Simulation summary

Calculations on NbRuRhIr (Pmmm) with r2SCAN yield a volume of 14.6 Å³/atom.
With SevenNet-0+D3(BJ) (machine-learned potential), we obtain for Li1 Na1 Se2 Zn1 (P3m1) a volume of 20.2 Å³/atom.
Calculations on L12 TaRh<sub>3</sub> (+2.4% uniaxial strain along [001]) with HSE06 yield a volume of 14.4 Å³/atom. In experiments on unstrained TaRh3 (Pm-3m), the volume is 14.38 Å³/atom (diffraction).
With r2SCAN, we obtain for YIrGe<sub>2</sub> (Cmcm) (at 9 GPa) a volume of 18.1 Å³/atom.
With r²SCAN-L, we obtain for Sr<sub>2</sub>TaNbO<sub>7</sub> (Cm) a volume of 17.9 Å³/atom.
Calculations on La<sub>2</sub>Rh<sub>12</sub>Si<sub>7</sub> (P-6) with r2SCAN yield a volume of 15.2 Å³/atom.
Calculations on Ta<sub>3</sub>Ga<sub>4</sub> (Immm) with r²SCAN+SOC yield a volume of 16.1 Å³/atom.
With r2SCAN, we obtain for ferroelectric LiTaO3 (R3c) (+4.5% biaxial strain in the (0001) plane) a volume of 11.2 Å³/atom. In experiments on unstrained LiTaO3 (R3c), the volume is 10.56 Å³/atom (diffraction).